CsLi5Bi2 (P3m1) | HSE06 | formation energy: -0.56 eV per atom
UB4 (P4/mbm) | r2SCAN | formation energy: -0.56 eV per atom; vs lab value: formation enthalpy = -245.6 kJ/mol (298 K)
Ge2MoO7 (P21/m) | r2SCAN+rVV10 | formation energy: -1.82 eV per atom
θ-CuAl2 (I4/mcm) | vdW-DF-cx | formation energy: -0.16 eV per atom; vs lab value: formation enthalpy = -40.2 kJ/mol, or -0.139 eV/atom (θ)
Sr3PdAs4 (Immm) | PBEsol | formation energy: -0.90 eV per atom
V12Ge3P (Pmmm) | r2SCAN | formation energy: -0.46 eV per atom
Sc2ZrN2 (R-3m) | r2SCAN | formation energy: -1.69 eV per atom
KNaI2Cl4 (P-1) | r2SCAN | formation energy: -1.24 eV per atom
Na2Mn(CO3)(PO4) (P21/m) | r2SCAN+U | formation energy: -2.18 eV per atom
LiSn2As2 (R-3m) | PBE+D3 | formation energy: -0.27 eV per atom
La4MgW8O27 (P-3c1) | r2SCANh | formation energy: -2.67 eV per atom
B8C4Se3S (C2) | HSE06 | formation energy: -0.03 eV per atom
Ba3CaLa2Te6 (C2/m) | r2SCAN+rVV10 | formation energy: -1.96 eV per atom
KClF6 (R-3m) | WC (remark: doubtful: it includes the strain energy of another functional's geometry) | formation energy: -1.28 eV per atom
V0.5Ti1.5O3 (C2/c), random alloy | r2SCAN+U (remark: The cell didn't keep the structure that is given, since the atoms of one kind of site moved 0.10 Å together, so its values are those of a distorted form) | formation energy: -3.01 eV per atom
Zn6NAsBi2 (Fm-3m) | PBEsol | formation energy: 0.27 eV per atom
Cr2TeO6 (P42/mnm) | r2SCAN+U | formation energy: -1.91 eV per atom
Sr3Ir2Ge4 (C2/m) | r2SCAN | formation energy: -0.66 eV per atom
RbNa2PuBr6 (R3) | r2SCAN+rVV10 | formation energy: -1.87 eV per atom
KCuH3 (I4/mmm) | vdW-DF2 | formation energy: -0.20 eV per atom
Ca2MgPt2 (Immm) | r2SCAN | formation energy: -0.94 eV per atom
Ca2Si (Fm-3m) | r2SCAN | formation energy: -0.55 eV per atom; vs lab value: Ca2Si (Pnma): formation enthalpy = -0.5804 eV/atom (powder, 298 K, Knudsen effusion mass spectrometry and microbalance)
KNaBaCu4O8 (P21/m) | r2SCAN+U | formation energy: -1.26 eV per atom
Cs2S2 (Immm) | r2SCAN+rVV10 | formation energy: -1.15 eV per atom
Sb3As2 (R-3m) | r2SCAN+rVV10 | formation energy: 0.07 eV per atom
C2H2F3KO4S (P21/c) | r2SCAN+rVV10 | formation energy: -1.45 eV per atom
Y3GeTe2 (C2/c) | r2SCAN+rVV10 | formation energy: -1.51 eV per atom
Na4WSe4S (P-1) | r2SCAN | formation energy: -0.95 eV per atom
RbNaB2Cl8 (R-3m) | r2SCAN+rVV10 | formation energy: -1.55 eV per atom
Cd2LaInSi (I4mm) | SCAN (remark: doubtful: it includes the strain energy of another functional's geometry) | formation energy: -0.37 eV per atom
HfZrTiSiS8 (I-4) | PBEsol | formation energy: -1.16 eV per atom
Al5P4Sb (Cm) | HSE06 | formation energy: -0.61 eV per atom